[r2SCAN+rVV10] Zn₂(NO₃)Cl₃ (C2): volume = 19 Å³ per atom
[r2SCAN+rVV10] Fe(SCN)₂ (C2/m): volume = 16 Å³ per atom [experiment: volume 16.92 Å³/atom (10 K, diffraction)]
[PET-OMAD-S (machine-learned potential)] LiCuInS3 (Imm2), at 1.5 GPa: volume = 18 Å³ per atom
[r2SCAN] LiMoO2(AsO4) (Pna21): volume = 14 Å³ per atom [experiment: LiMoO2(AsO4) (P21): volume 12.50 Å³/atom (298 K, diffraction)]
[r2SCAN] LiCuS (F-43m): volume = 14 Å³ per atom
[r2SCAN+D4] Hg₂SCN (Cm): volume = 22 Å³ per atom
[r2SCANh] Ga16PN15 (P3m1): volume = 12 Å³ per atom
[rVV10] ScGe₂InTe₅ (P3m1): volume = 30 Å³ per atom